{"formula": "ThTi2O6", "sg": "C2/c", "xc": "HSE06", "theoretical VBM–CBM gap [eV]": 4.91}
{"formula": "ZrW₂B₂", "sg": "I4/mmm, #139", "xc": "HSE06", "theoretical VBM–CBM gap [eV]": 0.00}
{"formula": "Ag₃AuO₂", "sg": "R3̄m, #166", "xc": "HSE06", "theoretical VBM–CBM gap [eV]": 1.57}
{"formula": "SrBiBS₄", "sg": "C2/m, #12", "case": "+2.4% biaxial strain in the (100) plane, other dimensions held", "xc": "PBEsol", "theoretical VBM–CBM gap [eV]": 1.54}
{"formula": "MnHf₃Se₆", "sg": "R3̄, #148", "xc": "HSE06", "theoretical VBM–CBM gap [eV]": 0.00}
{"formula": "Ba₂SrHf₃O₉", "sg": "P4/mmm, #123", "case": "at 4.5 GPa", "xc": "HSE06@PBE", "theoretical VBM–CBM gap [eV]": 5.45}
{"formula": "Ca₆SnGeO₂", "sg": "Pmma, #51", "case": "2 + 2 superlattice", "xc": "PBEsol", "remark": "doubtful", "theoretical VBM–CBM gap [eV]": 0.00}
{"formula": "TlZnInI2Br4", "sg": "C2", "xc": "DD-PBE0+SOC", "theoretical VBM–CBM gap [eV]": 3.39}
{"formula": "MgCdZn2Se4", "sg": "Pmm2", "xc": "OFR2", "theoretical VBM–CBM gap [eV]": 1.41}
{"formula": "CaSb2F12", "sg": "P-1", "xc": "HSE06", "theoretical VBM–CBM gap [eV]": 7.47}
{"formula": "K₃FeOs₂O₉", "sg": "P3̄m1, #164", "xc": "r2SCAN+U", "theoretical VBM–CBM gap [eV]": 0.00}
{"formula": "Pb₄V₂O₄(Se₂O₅)(SeO₃)₄", "sg": "Fdd2, #43", "xc": "B3LYP", "theoretical VBM–CBM gap [eV]": 4.09}
{"formula": "InGa5NPBi4", "sg": "Pmm2", "case": "on the lattice of InGa5NPSb4", "xc": "HSE06", "theoretical VBM–CBM gap [eV]": 0.00}
{"formula": "K₂VBr₆", "sg": "Fm3̄m, #225", "case": "spins alternating (001) planes", "xc": "HSE06", "theoretical VBM–CBM gap [eV]": 1.65}
{"formula": "PbPaCl₆", "sg": "C2/m, #12", "xc": "HSE06", "theoretical VBM–CBM gap [eV]": 3.08}
{"formula": "Au₃VSSe₃", "sg": "R3m, #160", "xc": "PBEsol", "theoretical VBM–CBM gap [eV]": 0.52}
{"formula": "ZrFeRhGa", "sg": "F-43m", "xc": "SCAN", "theoretical VBM–CBM gap [eV]": 0.33}
{"formula": "Y5RuIr4", "sg": "P4/mmm", "case": "(110) surface, 4.8 Å film", "xc": "HSE12s", "theoretical VBM–CBM gap [eV]": 0.00}
{"formula": "GeGaSbSe", "sg": "P3m1, #156", "xc": "LDA (VWN)", "theoretical VBM–CBM gap [eV]": 0.34}
{"formula": "KAgPu₂S₄", "sg": "Cmcm, #63", "xc": "HSE06", "theoretical VBM–CBM gap [eV]": 1.76}
{"formula": "N₂TeSe₂", "sg": "C2/m, #12", "xc": "HSE06", "theoretical VBM–CBM gap [eV]": 0.93}
{"formula": "YInSe₃", "sg": "R3m, #160", "xc": "HSE06", "theoretical VBM–CBM gap [eV]": 1.49}
{"formula": "InAl₂Sb₃", "sg": "C2, #5", "xc": "HSE12", "theoretical VBM–CBM gap [eV]": 1.79}
{"formula": "Cr5C2", "sg": "C2/c", "xc": "r2SCAN", "theoretical VBM–CBM gap [eV]": 0.00}
{"formula": "Ag2CdSiSeTe3", "sg": "Cm", "xc": "BEEF-vdW", "theoretical VBM–CBM gap [eV]": 0.20}
{"formula": "NbS2", "sg": "P-6m2", "case": "sheet, 4 layers", "xc": "vdW-DF-C09", "theoretical VBM–CBM gap [eV]": 0.00, "observed": "bulk NbS2 (2H, P63/mmc): band gap = 0 eV (a metal, no gap)"}
{"formula": "PtS2", "sg": "R-3m", "xc": "HSE06", "theoretical VBM–CBM gap [eV]": 1.76, "observed": "PtS2 (P-3m1): band gap = 0.7 eV (powder, quoted from Hulliger)"}
{"formula": "La₁₂Mo₁₁ReON₃₅", "sg": "P1, #1", "xc": "HSEsol", "theoretical VBM–CBM gap [eV]": 1.11}
{"formula": "Sc₃Ag₃Sb₄", "sg": "I4̄3d, #220", "xc": "r2SCAN", "theoretical VBM–CBM gap [eV]": 0.55}
{"formula": "AgAl", "sg": "P4/nmm, #129", "xc": "r2SCAN", "theoretical VBM–CBM gap [eV]": 0.00}
{"formula": "C", "sg": "Fd-3m", "case": "+2.4% uniaxial strain along [111], other dimensions held", "xc": "HSE06", "theoretical VBM–CBM gap [eV]": 5.29, "observed": "unstrained C (diamond, Fd-3m): band gap = 5.48 eV (CVD)"}
{"formula": "BaSn₂", "sg": "P3̄m1, #164", "xc": "HSEsol", "theoretical VBM–CBM gap [eV]": 0.00}